First-principles data

compound  symmetry  system  method  remark  result  observed
La$_{6}$PtAs$_{2}$Se$_{3}$  C2/m  -  r²SCAN+rVV10  -  5d-projected local density of states at the Fermi level per eV per lanthanum atom 0.80; 4f-projected local density of states at the Fermi level per eV per lanthanum atom 0.091; 5d-projected local density of states at the Fermi level per eV per platinum atom 0.093; 4s-projected local density of states at the Fermi level per eV per arsenic atom 0.001; 4p-projected local density of states at the Fermi level per eV per arsenic atom 0.076; 4p-projected local density of states at the Fermi level per eV per selenium atom 0.066  -
TcP4  Pbca  -  r²SCAN  -  hull distance 0.0 meV atom⁻¹; cohesive energy of the solid 4.45 eV per atom; ρ 4.68 g/cm^3  density 4.75 g/cm³ (r (orthorhombic), 298 K, X-ray density)
C28H40Cl4N2Nb  P1  -  r²SCAN+rVV10  -  hull distance 110 meV atom⁻¹; cohesive energy of the solid 4.62 eV per atom; ρ 1.47 g/cm^3  -
ScInS$_{3}$  I4$_{1}$/amd  -  r²SCAN  -  modulus of elasticity in shear 24 GPa; Young's modulus of elasticity 64 GPa  -
orthorhombic BaSi$_{2}$  -  -1.5% (010) biaxial strain  PET-OMAD-S+D3(BJ) (machine-learned potential)  -  strain energy 2.894 meV atom⁻¹; mean in-plane stress (negative in compression) -1.194 GPa  -
Fe$_{3}$OF$_{5}$  Pm  -  HSE  -  calculated min. direct gap 1.04 eV  -
InGaAlP$_{3}$  Pmm2  -  TASK  -  calculated lowest direct band-gap energy E$_{dir}$ 2.443 eV  -
Er$_{2}$B$_{2}$O$_{5}$Cl$_{2}$  Pbam  -  r²SCAN  -  √⟨u_a²⟩ of Er at 298 K 0.072 Å; rms displacement u$_{rms}$ of Er along [010] at T = 298 K 0.069 Å; 298 K rms displacement ⟨u_c²⟩^(1/2) of erbium atoms 0.116 Å; √⟨u_a²⟩ of B at 298 K 0.075 Å; rms displacement u$_{rms}$ of B along [010] at T = 298 K 0.073 Å; 298 K rms displacement ⟨u_c²⟩^(1/2) of boron atoms 0.124 Å  -
FeNi$_{3}$  P6$_{3}$/mmc  -  r²SCAN  -  mean atomic volume 10.8 Å³/atom  FeNi3 (Pm-3m): volume 11.14 Å³/atom (diffraction)
YMn₂AlO₂(BO₃)₂  No. 7  -  r²SCAN+U  -  ratio of bulk to shear moduli (K/G) 2.48; speed of sound (longitudinal) 7.23 km/s; v$_{t}$ 3.70 km/s; average acoustic velocity 4.15 km/s; T$_{D}$ 558 K; theoretical minimum κ$_{L}$ 1.7 W/m·K  -
KVO$_{2}$(SeO$_{4}$)·3H$_{2}$O  P2$_{1}$  positive charge carriers (holes)  HSE06 + SOC  The holes are so heavy that they may hop rather than move in bands, which the calculation assumes  absolute Seebeck coefficient S(T = 600 K) at doping level N = 1e+18 cm⁻³ 792 uV/K; absolute Seebeck coefficient S(T = 600 K) at doping level N = 1e+19 cm⁻³ 594 uV/K; absolute Seebeck coefficient S(T = 600 K) at doping level N = 1e+20 cm⁻³ 395 uV/K; absolute Seebeck coefficient S(T = 600 K) at doping level N = 1e+21 cm⁻³ 190 uV/K  -
La$_{3}$Au$_{3}$Bi$_{4}$  I$\bar{4}$3d  -  r²SCAN+rVV10  -  shortest Au–Bi bond length 2.91 Å; shortest La–Au bond length 3.16 Å  -
CdMgZn$_{3}$O$_{5}$  P1  uniaxially strained by -1.2% along [010]  HSE  -  calculated bandgap 2.42 eV  -
ScMg$_{3}$  P4/mmm  -  r²SCAN  -  ρ × λ (worst axis) 13.7 ×10⁻¹⁶ Ω m²  -
FeRhTeO6  P42nm  -  r²SCAN+U shifted to the HSE06 gap  -  n$_{⊥c}$ (λ = 589 nm) 2.45; c-axis refractive index at 589 nm 2.68  -
MgAlB$_{14}$  Imma  -  HSE  -  calculated bandgap 0.00 eV  -
Gd$_{2}$WO$_{6}$  P2$_{1}$2$_{1}$2$_{1}$  -  r²SCAN  -  hull distance 8 meV atom⁻¹; cohesive energy of the solid 6.91 eV per atom; ρ 8.15 g/cm^3; spin-orbit-corrected formation energy per atom -3.233 eV per atom  Gd2WO6 (C2/c): formation enthalpy -2824 kJ/mol
Ti$_{2}$AuIn  P4/mmm  -  r²SCAN  -  bulk modulus 127 GPa  -
Rb$_{4}$SnO$_{4}$  P$\bar{1}$  positive charge carriers (holes)  r²SCAN + SOC  The holes are so heavy that they may hop rather than move in bands, which the calculation assumes  absolute Seebeck coefficient S(T = 300 K) at doping level N = 1e+18 cm⁻³ 697 uV/K; absolute Seebeck coefficient S(T = 300 K) at doping level N = 1e+19 cm⁻³ 499 uV/K; absolute Seebeck coefficient S(T = 300 K) at doping level N = 1e+20 cm⁻³ 303 uV/K; absolute Seebeck coefficient S(T = 300 K) at doping level N = 1e+21 cm⁻³ 118 uV/K  -
Ba$_{5}$Sr$_{5}$Mg$_{2}$  C2/m  -  r²SCAN  -  barium 5p occupation number per atom 6.0; Ba 5p-band center vs. E$_{F}$ (occupied states) -14.65 eV  -
AuAsO$_{4}$  C2/c  As-site Si, atomic chemical potentials pinned by the products of host decomposition  r²SCAN with HSE06 band edges  -  E$_{form}$ at the VBM (q = +1) 2.51 eV; E$_{form}$ at the VBM (q = 0) 2.28 eV; E$_{form}$ at the VBM (q = -1) 3.86 eV  -
Hf2N  Pnnm  -  r²SCAN  -  absolute value of the nuclear quadrupole coupling constant of nitrogen 0.171 MHz; highest nuclear quadrupole resonance frequency of nitrogen 0.136 MHz  -
CaYbAsCl  R3m  -  r²SCAN+rVV10  -  density of electronic states at ε$_{F}$ 0.38 per eV per atom  -
Ba2CaPd3O6  Fmmm  Co on Pd's site, site 8g at 0.33 0 0  r²SCAN with HSE06 band edges  further charges may be stable  E(0/+1) - E$_{VBM}$ 1.40 eV; E$_{CBM}$ - E(0/+1) 1.66 eV; E(−1/0) - E$_{VBM}$ 2.57 eV  -